Computed values

r2SCAN meta-GGA predicts that Ba2PbSi2O6(SO4) [Pnma] has a volume per atom of 15 A^3/atom. Experimentally, it has a volume of 15.13 Å³/atom (296 K, diffraction). r2SCAN meta-GGA gives BiMg2O4 [C2/m] a volume per atom of 13 A^3/atom. r2SCAN meta-GGA predicts that BaZnSi [P63/mmc] has a volume per atom of 27 A^3/atom. Experimentally, BaZnSi (P63/mmc) has a volume of 26.90 Å³/atom (diffraction). r2SCAN meta-GGA gives Pd8In2Sb [#123] a volume per atom of 17 A^3/atom.